DFT results

YCoAl2 in Cmcm, No. 63; r²SCAN; elastic constant (C44) 59.2 GPa; elastic constant (C55) 97.1 GPa; elastic constant (C66) 37.8 GPa
LaAlSi2 in P-3m1, No. 164; WC; calculated band gap 0.00 eV
Al7PAs6 in R3m; GFN1-xTB (tight binding); volume 21.6 Å³ per atom
Al3NP2 in Imm2, No. 44, at 20 GPa; vdW-DF2; volume 14.9 Å³ per atom
ZnInAlSnN4 in Pc, N vacancy; the study of a defect in DD-RSH-CAM (on r2SCAN's structures); distance of the anion vacancy's deepest level from a band edge, by DD-RSH-CAM 0.55 eV
MgTiAgAu in F-43m; r²SCAN; sizes of spin moments (with spin-orbit coupling, Ti) 0.46 μB
Zr2Ni17 in R-3m, No. 166; r²SCAN; site moments (Zr) -0.14 μB
Sc2PtGe in P2_1/m, No. 11; r²SCAN; absorption of a small sphere in water (400 to 700 nm) 18 μm²/μm³; absorption of a small sphere in water (700 to 1350 nm) 4.3 μm²/μm³
SrCuGe in Imm2, No. 44; r²SCAN; colour CIELAB (L*) 75; colour CIELAB (a*) -1; colour CIELAB (b*) -3; colour CIELAB (C*) 3
BeZnSi2P4 in I-4, Li on Zn's site; DD-RSH-CAM; transition level above valence band (0/-1) 0.07 eV; transition level below conduction band (0/-1) 1.94 eV
K2NaGaAs2 in Ibam, No. 72; r2SCAN+rVV10; isochoric specific heat at 298 K 0.448 J/(g K)
Ta3Zn on a-ZrO2; r²SCAN (remark: a learned potential made the glass; this method failed a lab check: effective work function on HfO₂); effective work function 3.996 eV
Hf4FeZn in P4/mmm, No. 123; MACE-MPA-0 (machine-learned potential); lowest optical phonon at the zone centre (negative if imaginary) 50.62 cm⁻¹
O1-NiO2, uniaxial strain ε = +0.8% along [1-100]; HSE06+D3 (remark: doubtful); hole mass (harmonic mean over directions) 1.857 m_e
cubic CoAl(110) on a cubic Ca3PN(110) substrate; r2SCAN+rVV10; shortest distance across 2.76 Å; interface dipole 2.76 eV
Rb2Sn2SbBi in P3m1, No. 156; GGA-PBEsol; shear modulus (Hill average) 12.57 GPa; Young's modulus (Hill average) 31.71 GPa; elastic constant C11 41.41 GPa; elastic constant C12 16.73 GPa; elastic constant C13 13.32 GPa; elastic constant C33 31.96 GPa
Bi2MgSnO6 in P2_1/c, No. 14; r2SCAN shifted to the HSE06 gap+SOC; refractive index at long wavelengths 2.38; electronic permittivity 5.66; refractive index at 589 nm 2.50; birefringence at long wavelengths 0.062; birefringence at 589 nm 0.070; Abbe number 14
ThIrGa in P-62m; r²SCAN; volume 20.6 Å³ per atom
amorphous Fe76B14Nb10; r²SCAN (remark: a learned potential made the glass); harmonic heat capacity (500 K) 0.445 J/(g K); harmonic heat capacity (600 K) 0.451 J/(g K)
amorphous O66.67Ti33.33, Ce(Ti) defect, avg. over sites; HSE (remark: this method failed its lab check; a learned potential made the glass); transition level above valence band (+1/0) 1.03 eV; transition level below conduction band (+1/0) 3.22 eV; transition level above valence band (0/-1) 3.03 eV; transition level below conduction band (0/-1) 1.21 eV
As2Se3, isolated sheet, in-plane strain: -1.2%, biaxial; rev-vdW-DF2; calculated band gap 0.64 eV
orthorhombic CaZrO3 in Pnma; HSEsol; energy of formation -3.51 eV per atom [observed: formation enthalpy = -3.662 eV/atom (298 K, Kubaschewski's thermochemical tables)]
ScGaHfO5 in Pnma, No. 62; r2SCAN+rVV10; density 6.96 g/cm³; energy above competing phases 58 meV/atom; cohesive energy 6.81 eV/atom
TiB3O6 in C2/c, No. 15; HSE; calculated least direct gap 3.43 eV